Calculated properties

crystal, space group, method, K0 [GPa], experiment
IrNiLa4, No. 12, DFT (r2SCAN), 24, -
Ti9ScN9, No. 2, DFT (PBEsol), 263, -
Si3Ge2Sn, No. 119, GFN1-xTB (tight binding), 78, -
wurtzite CdS, No. 186, DFT (r2SCAN), 60, bulk modulus 62.7 GPa (wurtzite)
Nb2Ru, P-3m1, DFT (r2SCAN), 228, -
Ga2Ca3As4, No. 58, DFT (r2SCAN), 51, -
Sr3Ir2As4, C2/m, DFT (r2SCAN), 50, -
cubic GeTe, -, DFT (r2SCAN), 52, "GeTe (rhombohedral, R3m): bulk modulus 38.7 GPa (ceramic, 300 K, derived from ultrasonic sound velocities)"
In2Co21B6, No. 225, DFT (r2SCAN), 204, -
C11H12O2S2, No. 4, r2SCAN+rVV10, 11, -
NbZr3O, No. 221, DFT (r2SCAN), 150, -
Na2K4TeO6, No. 14, DFT (r2SCAN), 55, -